First-principles data

tungsten molybdenum sulfide (WMo2S6) (space group Cm, #8), 2D form, 1 layer by PBE+D3(BJ) -> cleavage energy 0.53 J/m2
Ga3BP4 (space group P-43m) by PET-OMat-S (machine-learned potential) -> longitudinal speed of sound in a polycrystal 6.562 km/s, transverse speed of sound in a polycrystal 3.877 km/s, elastic Debye temperature 485.7 K
β-Ti4Bi2O11, O-site P (site 2 of 6), 9.09% P by PBEsol (remark: doubtful) -> net spin moment of the cell 0.333 μB, largest spin moment on one atom 0.087 μB
Fe8Ge3O16 (space group P1) by r2SCAN+U -> formation energy -1.70 eV/atom
CuIr (space group P4/mmm) by LDA -> lowest optical phonon at the zone centre (negative if imaginary) 171.6 cm⁻¹
scandium chromium carbide (Sc3CrC4) (space group Immm, #71) by PBEsol -> formation energy -0.49 eV/atom
GaCaSiH (space group P3m1, #156) by PBEsol (remark: doubtful) -> mean distance to the nearest neighbour 2.066 Å
clinosafflorite (CoAs2) by HSE06 -> calculated least direct gap 0.40 eV; vs experimental value: band gap = 0.35 eV (thermal gap, approximate)
Nb2SiTe4 (space group P21/c), no spin by r2SCAN+rVV10 -> density 6.58 g/cm³, cohesive energy 4.62 eV/atom
C (space group R-3m), at 3 GPa by HSE06 -> calculated band gap 0.00 eV; vs experimental value: C (diamond, Fd-3m) at ambient pressure: band gap = 5.5 eV (bulk)
infinite-layer CuCaO2, +1% biaxial strain in the (100) plane by PBE -> volume 12.3 Å³/atom
titanium rhodium germanide (TiRhGe) (space group F-43m, #216) by r2SCAN -> density 7.27 g/cm³, cohesive energy 5.36 eV/atom, states at Fermi level 1.001 per eV per atom
L12 Au3Pd (space group Pm-3m) by r2SCAN -> volume 16.8 Å³/atom
magnesium copper phosphide (MgCuP) (space group Pnma, #62) by HSE06 -> calculated least direct gap 1.45 eV
calcium cadmium antimonide (Ca2CdSb) (space group Amm2, #38) by PET-OMAD-S (machine-learned potential) -> volume 28.8 Å³/atom
SbF3 (space group P213, #198) by r2SCAN+D4 -> volume 17.9 Å³/atom; vs experimental value: SbF3 (Ama2): volume = 16.76 Å³/atom (diffraction)
Tl3SbSe4 (space group I-43m, #217) by r2SCAN+rVV10 -> volume 30.4 Å³/atom
fcc Ca (space group Fm-3m, #225) by r2SCAN -> electron-phonon coupling constant λ 0.125, electrons' mean free path at 300 K 24.55 nm
Ti-Al compound TiAl (space group Pnma, #62), on the lattice of TiSi by LDA -> density of states within about 0.2 eV of the Fermi level 0.842 states/eV per atom
alpha-AlCuCl4 by r2SCAN+D4 -> density 2.71 g/cm³, energy above competing phases 1 meV/atom
GeAs (space group I4mm, #107) by phonons alone in PBEsol, at 300 K -> mean free path of electrons at 300 K 12.9 nm
Ag-Cu-Al compound AgCuAl2 (space group Fm-3m, #225), on the lattice of RhCuAl2 by LDA -> calculated band gap 0.00 eV
rhodium thorium iodide (RhThI) (space group P4/nmm, #129) by r2SCAN+rVV10 -> calculated band gap 0.00 eV
Ni-Ir compound NiIr3 (space group P4/mmm, #123) by WC -> calculated band gap 0.00 eV